[PBEsol] K₂LiGaF₆ [Fm3̄m], in the unit cell of K₂LiAlF₆: minimum optical phonon frequency ω_min at the Γ point (imaginary modes negative) = 95.42 cm-1
[r²SCAN+rVV10 shifted to the HSE06 gap] ScSb₃S₆ [P2₁/m]: calculated E_onset − Eg = 0.49 eV, optical absorption edge at 10 μm⁻¹ (direct transitions only) = 2.53 eV, 589 nm absorption coefficient due to k-conserving transitions = 2.6 per μm, η_max of an ideal 0.5 μm thick solar cell (direct transitions only) = 23.2 %
[HSE06] La₂Pt₂Mg [Immm]: minimum optical phonon frequency ω_min at the Γ point (imaginary modes negative) = 80.98 cm-1
[r2SCAN] Pd₄Pt₅Ge₄ [I4/m]: ⟨V_Bader⟩(Pd) = 15.4 Å^3, ⟨V_Bader⟩(Pt) = 17.6 Å^3, ⟨V_Bader⟩(Ge) = 11.8 Å^3
[r²SCAN+rVV10] K4Sn2Sb2BrCl [R3m], (11-23) surface (remark: may be polar): specific surface energy = 0.5 J/m^2
[r²SCAN+rVV10] Ta₂VCo₂Ru [C2/m]: cell volume per atom = 14 Å³ per atom
[r²SCAN, with independent particles] W₄IrAl₂ [I4/mmm], gap: HSE06, wavelength: 365, period: 100, width: 30, height: 150: optical constant n of the film at a wavelength of 365 nm = 3.02, extinction coefficient k of the film at 365 nm = 3.13
[r2SCAN] HfMoN (0 0 1) [P4/nmm]: WF = 3.0 eV
[r2SCAN] Rh₃ZnIn₃ [R3̄m]: Rh–In nearest-neighbor distance = 2.70 Å, Rh–Zn nearest-neighbor distance = 2.70 Å
[PBEsol] Ga₂AlSb₃ [C222]: formation enthalpy = -0.1 eV atom⁻¹
[r2SCAN] HfV₂CrC₄ [R3m] (remark: doubtful): cell volume per atom = 10 Å³ per atom
[vdW-DF-cx] GdB₆ [Pm3̄m]: isotropic shear modulus = 94.4 GPa, polycrystalline elastic modulus E = 239 GPa, isotropic transverse contraction ratio = 0.266, elastic stiffness c11 = 465 GPa, elastic stiffness c12 = 22.3 GPa, elastic stiffness c13 = 22.3 GPa; vs lab value: Young's modulus = 209 GPa (polycrystal, 96.7% dense), C11 = 467 GPa (single crystal, 200 K, ultrasonic), C12 = 51 GPa (single crystal, 200 K, ultrasonic)
[r2SCAN] Sr₂PdSn₂O₈ [C2/m]: static relative permittivity = 10
[r2SCAN] K₂ZnP₄O₁₂ [Cc]: main component Vzz of the EFG tensor at Zn = 4.77 ×10²¹ V/m², ηQ(Zn) = 0.47, magnitude of the Zn quadrupole coupling constant = 14.1 MHz, maximum zinc nuclear quadrupole resonance (NQR) frequency = 4.07 MHz
[PET-OMAD-S (machine-learned potential)] Cu₄P₃Te₄ [P1̄]: minimum optical phonon frequency ω_min at the Γ point (imaginary modes negative) = 32.60 cm-1
[HSE06] tetragonal perovskite BaTiO₃, copper-for-barium substitution (remark: By its imaginary polar vibration the perfect crystal would distort at 0 K, and these numbers are for the undistorted form): emission FWHM at 300 K for electron capture in charge state +1 = 0.74 eV